* ThMgAsN (P4/nmm): hybrid DFT (HSE06) volume 20.0 Å³ per atom
* fluorite-type zirconium(II) hydride: DFT (r2SCAN) volume 9.2 Å³ per atom; vs experiment: ZrH2 (I4/mmm): volume 9.13 Å³/atom (diffraction)
* BaCuScSe$_3$ (Cmcm): r2SCAN+rVV10 volume 23.7 Å³ per atom
* ZrI (R-3m): r2SCAN+D3 volume 29.3 Å³ per atom
* HfTaC2 (P4/mmm): DFT (PBEsol) volume 11.5 Å³ per atom
* dipotassium sulfide (Fm$\bar{3}$m), at p = 6 GPa: r2SCAN+D3(BJ) volume 27.3 Å³ per atom; vs experiment: K2S (Fm-3m) at ambient pressure: volume 33.65 Å³/atom (diffraction)
* RhPtIr2 (P4/mmm): DFT (r2SCAN) volume 14.7 Å³ per atom
* cubic Laves phase LaNi$_2$: DFT (r2SCAN) volume 16.3 Å³ per atom; vs experiment: volume 16.56 Å³/atom (diffraction)
* epsilon-InSe (P-6m2): r2SCAN+rVV10 volume 29.4 Å³ per atom
* PbGe$_{13}$O$_{28}$ (Cmmm): r2SCAN+rVV10 volume 9.6 Å³ per atom
* PbSrRu$_2$O$_6$ (Imm2): DFT (PBEsol) volume 12.0 Å³ per atom
* AlB$_2$N$_3$ (I$\bar{4}$m2): PET-MAD-S 1.6 (machine-learned potential) volume 7.3 Å³ per atom
* NaInS$_2$ (R$\bar{3}$m): hybrid DFT (HSE06) volume 21.0 Å³ per atom; vs experiment: volume 20.76 Å³/atom (diffraction)
* Mg$_2$ZnBN$_3$ (P$\bar{6}$m2): r2SCAN+rVV10 volume 12.0 Å³ per atom
* lithium carbodiimide (I4/mmm): DFT (PBEsol) volume 11.6 Å³ per atom; vs experiment: volume 11.78 Å³/atom (diffraction)
* W$_3$Mo (Pm$\bar{3}$m): DFT (PBE) volume 16.4 Å³ per atom
* hexagonal close-packed zinc metal: DFT (r2SCAN) (remark: doubtful: the k-mesh, or the interpolation on it, may be too coarse) volume 14.2 Å³ per atom; vs experiment: volume 15.21 Å³/atom (diffraction)
* LiGaSnS4 (I-4): r2SCAN+rVV10 volume 22.6 Å³ per atom
* GeTeSe (I212121): r2SCAN+rVV10 volume 30.8 Å³ per atom
* Sc3GaBr3 (Pm-3m): r2SCAN+rVV10 volume 23.2 Å³ per atom
* cubic rubidium sulphide, at p = 8 GPa: DFT (PBEsol) volume 29.1 Å³ per atom; vs experiment: Rb2S (Fm-3m) at ambient pressure: volume 37.31 Å³/atom (diffraction)
* bismuth uranate (P$\bar{3}$m1): r2SCAN+rVV10 volume 13.8 Å³ per atom
* TlSr$_2$SbO$_6$ (R3): hybrid DFT (HSE06) volume 15.0 Å³ per atom
* Ni4B3 (Pnma): DFT (r2SCAN) volume 8.2 Å³ per atom; vs experiment: volume 8.36 Å³/atom (diffraction)